RhCuZn6 (Pmm2) by r2SCAN (remark: metallic, and in good metals electrons carry most of the heat) -> bulk-to-shear modulus ratio 2.55, longitudinal wave speed c_L 4.77 km s⁻¹, shear wave velocity 2.42 km s⁻¹, average sound velocity 2.71 km s⁻¹, Debye temperature (Θ_D) 340 K, theoretical minimum κ_L 0.95 W m⁻¹ K⁻¹
VFeAs2 (Pmn21) by r2SCAN -> V_zz(V) 2.53 ×10²¹ V/m², V quadrupolar asymmetry parameter η_Q 0.46, magnitude of the V quadrupole coupling constant 3.18 MHz, highest V NQR frequency 0.666 MHz, V_zz(Fe) -4.49 ×10²¹ V/m², Fe quadrupolar asymmetry parameter η_Q 0.46
YAg2Al (Fm-3m) by r2SCAN -> mean Y Bader volume 14.9 Å3, mean Ag Bader volume 23.4 Å3, mean Al Bader volume 17.0 Å3
AuNCO (Pm) by rev-vdW-DF2 -> lowest ω_opt(Γ) (< 0 if imaginary) 23.76 cm⁻¹, strong-absorption edge at α = 10 × 10⁴ cm⁻¹ 1.771 eV, R(589 nm) 27.34 %, refractive index n (λ = 589 nm) 3.029, imaginary part of the refractive index at 589 nm 0.664, refractive index n (λ = 193 nm) 1.190
Ba3PdPt (C2/m) by r2SCAN -> interband contribution to ε_2 at 0.5 eV 34, interband contribution to ε_2 at 0.75 eV 22, interband contribution to ε_2 at 1 eV 19, interband contribution to ε_2 at 1.25 eV 14, interband contribution to ε_2 at 1.5 eV 11, interband contribution to ε_2 at 2 eV 9.1
NiP2O7 (P-1) by r2SCAN+U -> energy above the hull (EAH) 178 meV/atom, theoretical density 3.45 g/cm³
Ti2Sn3Se10 (P-1), Al substituting for Sn (site 2 of 2), 1 in 6 by LDA -> density of states within about 0.4 eV of the Fermi energy 0.419 states/eV per atom
Sm(NH2SO3)3·H2O (010) surface (P-1), H termination above N by r2SCAN+rVV10 -> surface energy σ 0.21 J/m2
Rb2CeO3 (C2/m), temperature: 300 K by r2SCAN -> median phonon mean free path for heat conduction 3.0 nm, median v_g of heat-carrying phonons 1.8 km s⁻¹, median phonon lifetime (heat-carrying modes) 2.1 ps
In4BAs2PSb2 (Cm), biaxially strained by -1.6% in the (001) plane by MACE-MPA-0 (machine-learned potential) -> lowest ω_opt(Γ) (< 0 if imaginary) 44.97 cm⁻¹
InSbS2 (P4/mmm) by HSE06 -> mean atomic volume 22.9 Å³/atom
CV2 (P-3m1), biaxially strained by +1% in the (11-20) plane by HSE06 -> mean atomic volume 10.6 Å³/atom [experiment: unstrained CV2 (Pbcn): volume = 10.99 Å³/atom (diffraction)]
Tl2MoI6 (R-3) by r2SCAN+U+rVV10 -> enthalpy of formation -0.49 eV/atom
Ga7BN8 (Cm) by r2SCAN -> average LO phonon energy 91 meV
HfAg (P4/nmm) by r2SCAN+rVV10 -> cohesive energy 5.05 eV/atom
SrMgPt2Si2 (P-3m1) by r2SCAN -> bulk modulus 100 GPa